{"formula": "Y₃Au", "sg": "#62", "case": "(301) face", "xc": "r²SCAN", "surface formation energy [J/m^2]": 1.10}
{"formula": "Sr₂Pt₃Au₄", "sg": "#69", "xc": "r²SCAN", "optical absorption per unit volume of a small spherical particle in water between 400 and 700 nm [μm²/μm³]": 17, "optical absorption per unit volume of a small spherical particle in water between 700 and 1350 nm [μm²/μm³]": 5.0}
{"formula": "Tl₂PaTaO₈", "sg": "#65", "xc": "r²SCAN", "energy above the convex hull [meV/atom]": 43, "cohesive energy of the solid [eV atom⁻¹]": 5.76, "volumetric mass density [g/cc]": 9.31, "formation energy with SOC [eV atom⁻¹]": -2.310}
{"formula": "Mg₂PtSi", "sg": "#194", "experimental value": "volume = 16.73 Å³/atom (diffraction)", "xc": "r2SCAN-L", "volume [Å³ per atom]": 16.9}
{"formula": "Gd3Sb5O12", "sg": "I-43m", "xc": "r²SCAN", "N_V (300 K) [per cm³]": 8.5e+20, "energy offset ΔE to the next same-spin valence band [eV]": 0.00, "absolute VBM↑–VBM↓ separation [eV]": 0.01}
{"formula": "Li₂CdUS₄", "sg": "#10", "xc": "r2SCAN shifted to the HSE06 gap", "n(589 nm) at 36° from c": 2.35, "refractive index for 589 nm light polarised at an angle of 17° to the a-axis": 2.50, "real part of the refractive index for E ∥ b at 589 nm": 2.70}
{"formula": "IrAgCu₂", "sg": "#123", "xc": "PBEsol", "average DOS within approximately ±0.2 eV of the Fermi level [states/eV per atom]": 0.920, "Fermi velocity averaged over the Fermi surface [10⁵ m/s]": 3.455, "Voigt–Reuss–Hill shear modulus [GPa]": 62.58, "polycrystalline Young's modulus (Hill) [GPa]": 168.9, "elastic stiffness c11 [GPa]": 285.8, "elastic stiffness c12 [GPa]": 133.1}
{"formula": "Ir₂VIn", "sg": "#123", "xc": "r²SCAN", "Ir 5d orbital occupancy per atom": 8.0, "centroid of the occupied Ir 5d PDOS (E_F = 0) [eV]": -3.24, "V 3d orbital occupancy per atom": 3.8, "centroid of the occupied V 3d PDOS (E_F = 0) [eV]": -2.65, "In 5s orbital occupancy per atom": 1.0, "centroid of the occupied In 5s PDOS (E_F = 0) [eV]": -7.19}
{"formula": "CsBa₂PaS₅", "sg": "#71", "xc": "r2SCAN+rVV10 shifted to the HSE06 gap", "theoretical absorption onset relative to the band gap [eV]": 0.17, "direct optical absorption onset E_onset at 10 μm⁻¹ [eV]": 3.12, "direct-transition absorption coefficient α(589 nm) [per μm]": 0.00, "ideal PCE at 0.5 μm absorber thickness (direct transitions only) [%]": 7.4}
{"formula": "SiC(110) [F-43m] with an orthorhombic ZnCl₂(010) overlayer", "xc": "r2SCAN+rVV10 with HSE06 band edges", "valence band offset of ZnCl₂ with respect to SiC [eV]": -2.19, "conduction band offset of ZnCl₂ with respect to SiC [eV]": 1.16}
{"formula": "BaLaCuO4", "sg": "I4mm", "case": "at 300 K", "xc": "r²SCAN", "κ_L along a in a single 100 nm grain [W/(m K)]": 2.6, "κ_L along b in a single 100 nm grain [W/(m K)]": 2.6, "κ_L along c in a single 100 nm grain [W/(m K)]": 1.7}
{"formula": "LiBeN", "sg": "#14", "case": "at 300 K", "xc": "r²SCAN", "lattice thermal conductivity κ_L in the a direction [W/(m K)]": 16, "lattice thermal conductivity κ_l in the b direction [W/(m K)]": 15, "κ_lat (c axis) [W/(m K)]": 26}